Computed values

hexagonal CsNiBr3 (cesium nickel bromide) (space group No. 194) | DFT (r2SCAN) | volume: 31.1 Å³ per atom [expt.: volume 29.66 Å³/atom (100 K, diffraction)]
orthorhombic K2ZnOS (space group No. 69) | DFT (r2SCAN) | density: 2.56 g/cm³ | cohesive energy: 3.08 eV/atom
cubic Laves phase ZrZn2, uniaxially strained by -3% along [001] | DFT-PBEsol | resistivity at 300 K: 70.7 μΩ cm
antifluorite magnesium stannide (space group No. 225), at a pressure of 1.5 GPa | LAK | density of states within about 0.2 eV of the Fermi level: 0.053 states/eV per atom
cubic Lu2NiIr intermetallic (space group No. 225), wavelength: 633, thickness: 10 | DFT-PBEsol | yellowness b*: 3 | chroma C*: 8 | share of sunlight that a flat surface absorbs: 42 % | transmittance of daylight through a film 10 nm thick: 43 % | width of the hyperbolic range of photon energy: 0.00 eV | contrast of the reflectance between polarisations at 633 nm: 0 points
tetragonal Ca4EuO5 (calcium europium oxide) (space group No. 87) | DFT (r2SCAN) | net moment: 0.70 μB per atom
KLiTa2O6 (space group P4mm) | DFT (r2SCAN) | density: 6.64 g/cm³ | energy above competing phases: 44 meV/atom | cohesive energy: 6.43 eV/atom
rhombohedral ZrNBr (zirconium nitride bromide) (space group No. 166) | r²SCAN+rVV10 (remark: without LO-TO splitting) | top optical phonon: 620 cm⁻¹